Q: What does PBEsol give for orthorhombic Nd2Co2Al in No. 71 (at a pressure of 5 GPa)?
A: The volume per atom is 17 Å³ per atom.

Q: What does LDA give for monoclinic BaSr2Cd2O5 in No. 12?
A: The volume per atom is 15 Å³ per atom.

Q: What does r2SCAN+U give for triclinic KMnMo2O8 in No. 2?
A: The volume per atom is 16 Å³ per atom.

Q: What does PBEsol give for monoclinic BaWAs3 in No. 12?
A: The volume per atom is 28 Å³ per atom.

Q: What does r²SCAN give for rhombohedral Hf2B in No. 166?
A: The volume per atom is 16 Å³ per atom.

Q: What does r2SCAN+U give for a chemically disordered alloy of SrV0.5Ge0.5O3 in No. 221?
A: The volume per atom is 11 Å³ per atom.

Q: What does r2SCAN+D3(BJ) give for monoclinic Ga4Ge4Te3S in No. 6?
A: The volume per atom is 26 Å³ per atom.

Task: estimate the r²SCAN result for orthorhombic Ga4AlAs2Bi3 in No. 44.
Answer: volume per atom 28 Å³ per atom

Task: estimate the r²SCAN result for monoclinic LiSrC3O3N3 in No. 15.
Answer: volume per atom 11 Å³ per atom
In experiments on it, the volume is 10.94 Å³/atom (293 K, diffraction).

Q: What does r²SCAN give for trigonal NaPtF6 in No. 149?
A: The volume per atom is 14 Å³ per atom.

Task: estimate the r²SCAN result for orthorhombic LaY3Pt2 in No. 26.
Answer: volume per atom 26 Å³ per atom

Q: What does r2SCAN+rVV10 give for orthorhombic ordered FeTe0.75Se0.25 in No. 35?
A: The volume per atom is 24 Å³ per atom.

Task: estimate the MACE-MPA-0 (machine-learned potential) result for orthorhombic LaNi3Rh2 in No. 65.
Answer: volume per atom 16 Å³ per atom

Q: What does r²SCAN give for monoclinic Li2AgAsSeS3 in No. 8?
A: The volume per atom is 22 Å³ per atom.

Q: What does r²SCAN give for tetragonal Na3Mg4Y in No. 123?
A: The volume per atom is 28 Å³ per atom.

Task: estimate the r²SCAN result for monoclinic TaSb2 (tantalum diantimonide) in No. 12.
Answer: volume per atom 23 Å³ per atom